Computed values

According to r²SCAN+rVV10, Al5Sb3Se3 in No. 25 has a shear modulus of 21.8 GPa, a tensile modulus of 55.5 GPa, a ν of 0.27, a ρ of 3.98 g/cm^3, a bulk modulus under hydrostatic loading of 39.9 GPa and a universal anisotropy index A^U of 1.1. At the r²SCAN+rVV10 level, AuAsO4 in No. 9 shows a hole effective mass mh* at 12° from [001] of 2.0 m0, a hole eff. mass (b direction) of 7.9 m0 and a hole mass 12° off the bc-plane normal of 9.2 m0. At the r2SCAN level, Pd6Cu5In in Cmmm shows a real part of the relative permittivity at 633 nm of -9.9 and an ε″(633 nm) of 18. At the PBEsol level, TiVMoRu in F-43m shows a wavenumber of the lowest-lying optical phonon at the Brillouin zone centre (negative if imaginary) of 208.6 cm-1, an electron-phonon coupling constant λ of 0.430 and a mean free path le of conduction electrons at 300 K of 6.590 nm. At the PBEsol level, CrNi5C2N2 in No. 8 (at 3 GPa) shows a volume of 8.4 Å³ per atom. According to r2SCAN, TiNi3-type ThPd3 has an average Bader volume per Th atom of 19.2 Å^3 and an average Bader volume per Pd atom of 18.3 Å^3. According to PBEsol, Ti2W7 in No. 164 has a bulk modulus K of 271 GPa. According to r²SCAN+rVV10, Cs3AsO3S in No. 11 has a ΔHf of -1.75 eV/atom. Experiment gives Be3N2 (Ia-3) a volume of 6.75 Å³/atom (diffraction). At the r2SCAN level, hexagonal triberyllium dinitride shows a volume of 6.8 Å³ per atom. According to r2SCAN, RuPd4 in No. 87 has an electronic density of states at the Fermi level N(EF) of 1.04 per eV per atom. At the PBEsol level, Y4HfZrN6 in C2/m (-1.2% biaxial strain in the (001) plane) shows a wavenumber of the lowest-lying optical phonon at the Brillouin zone centre (negative if imaginary) of 131.1 cm-1. At the r2SCAN level, Ga4TiO8 in No. 12 shows a highest infrared-active longitudinal optical mode frequency of 805 cm-1.